Simulation summary

compound  symmetry  measured  method  bulk modulus B [GPa]
BiZrHfSb  P-6m2, No. 187  -  r2SCAN+rVV10  99
Al2Pt7Sr3  R-3m, No. 166  -  DFT-r2SCAN  126
MgSeO3·6H2O  R3, No. 146  -  r2SCAN+rVV10  35
Au2Ru3OsSc6  I4mm, No. 107  -  PET-OMAD-S (machine-learned potential)  133
InAl3As3Sb  P3m1  -  BEEF-vdW  55
(NH4)2SrFe(CN)6·2H2O  C2/c, No. 15  -  r2SCAN+rVV10  37
Magnéli phase V8O15  -  -  r2SCAN+U  208
Zr2PdPt  Pmn21  -  DFT-r2SCAN  162
AlGaCa  Pnma, No. 62  -  DFT-r2SCAN  57
Zn2Pt2Ge  P-3m1, No. 164  -  DFT-PBEsol  154
IrBiKO6  P312, No. 149  -  DFT-r2SCAN  47
YMgPt2Sb2  P-4m2  -  PET-OMAD-S (machine-learned potential)  102
ThCdK2S4  P2/m, No. 10  -  DFT-PBEsol  42
Zn2NiZr6  P-62m, No. 189  -  DFT-r2SCAN  104
C15 ZrFe2  Fd-3m  bulk modulus = 148.2 GPa (longitudinal and transverse sound velocities)  DFT-r2SCAN  135
AuTh2  I4/mcm, No. 140  -  r2SCAN+rVV10  88
GaCo2YCa  Imm2, No. 44  -  DFT-r2SCAN  86
PtYGeSi  Cmcm, No. 63  -  DFT-r2SCAN  123
RuNi2Cu2Al5  P4mm  -  DFT-PBEsol  162
InMnBiO6  P-31c, No. 163  -  r2SCAN+U  165
LiDySe2  R-3m  -  DFT-r2SCAN  45
CdAg2SiTe3S  Cm, No. 8  -  r2SCAN+rVV10  47
C2H6O6S2Zn  Cc, No. 9  -  r2SCAN+rVV10  18
Cd2Mg2Te3Se  Cm, No. 8  -  r2SCAN+rVV10  43